## BeHgS2 (R3m)
PBE results
remark: doubtful: it includes the strain energy of another functional's geometry
formation energy: -0.46 eV per atom

## pyrite-type RuS2 (Pa-3)
vdW-DF-cx results
remark: doubtful: it includes the strain energy of another functional's geometry
formation energy: -0.85 eV per atom
measured: formation enthalpy = -206 kJ/mol

## Lu3GaO6 (Cmc21)
r²SCAN results
formation energy: -3.42 eV per atom

## Co6NiPd (Pmn21), 2 + 2 superlattice
r2SCAN+rVV10 results
remark: doubtful: it includes the strain energy of another functional's geometry
formation energy: 0.04 eV per atom

## KCrAs2S7 (C2)
PBEsol results
formation energy: -0.37 eV per atom

## NiFeO2(OH) (R3m)
r2SCAN+U+rVV10 results
formation energy: -1.37 eV per atom

## KRuF4 (Cmcm)
r²SCAN results
formation energy: -2.28 eV per atom

## K8Te3Se (Pm-3m)
PET-OMAD-S (machine-learned potential) results
formation energy: -1.02 eV per atom

## YZnSi (P63/mmc)
r²SCAN results
formation energy: -0.73 eV per atom

## HfTaN2 (P63/mmc)
r²SCAN results
formation energy: -1.47 eV per atom

## RuIr2 (P63/mmc)
r²SCAN results
formation energy: -0.02 eV per atom

## AgTa(BO3)2 (R-3)
r²SCAN results
formation energy: -2.39 eV per atom

## Ca2Hg3Zn2F10 (P-1)
r²SCAN results
formation energy: -2.66 eV per atom

## Cs3FeO3 (C2/m)
r2SCAN+U results
formation energy: -1.57 eV per atom

## SrCo5Ga6 (P6/mmm)
r²SCAN results
formation energy: -0.07 eV per atom

## TaWMoRh (F-43m)
PBEsol results
formation energy: -0.04 eV per atom

## SnPO3F (Pnma)
r2SCAN+rVV10 results
formation energy: -2.25 eV per atom

## BaHf(BO3)2 (R-3)
r2SCANh results
formation energy: -3.23 eV per atom

## L12 YbTl3
r²SCAN results
formation energy: -0.29 eV per atom
measured: formation enthalpy = -26.21 kcal/mol (AuCu3 type, 298 K, DTA)

## SrEuBr2F2 (P4mm)
r2SCAN+rVV10 results
formation energy: -3.38 eV per atom

## RbCaH2F (P4/mmm)
r2SCAN+rVV10 results
formation energy: -1.60 eV per atom

## Na3Cu4Se4 (P2/m)
PBEsol results
formation energy: -0.56 eV per atom

## BN (P-6m2)
HSE06 results
formation energy: -1.33 eV per atom
measured: BN (hexagonal, P63/mmc): formation enthalpy = -254.4 kJ/mol, or -1.318 eV/atom (298 K)

## Ti2RhCu (P4mm)
PET-OMat-S (machine-learned potential) results
formation energy: -0.37 eV per atom

## MgCd5As2Cl6 (P-3m1)
r2SCAN+rVV10 results
formation energy: -1.12 eV per atom

## KReCl5 (C2/c)
r²SCAN results
formation energy: -1.23 eV per atom

## KLiMn2As2 (P4/nmm)
r²SCAN results
formation energy: -0.70 eV per atom

## TbScW2C3 (Cm)
r²SCAN results
formation energy: -0.43 eV per atom

## Cu(OH)F (Pna21)
r²SCAN results
formation energy: -1.26 eV per atom

## BaSrSb2O6 (R3)
r²SCAN results
formation energy: -2.18 eV per atom

## BiCO2I3 (P4/mmm)
r2SCAN+D4 results
formation energy: -0.74 eV per atom

## LiScCdP2 (P3m1)
r2SCAN+rVV10 results
formation energy: -0.93 eV per atom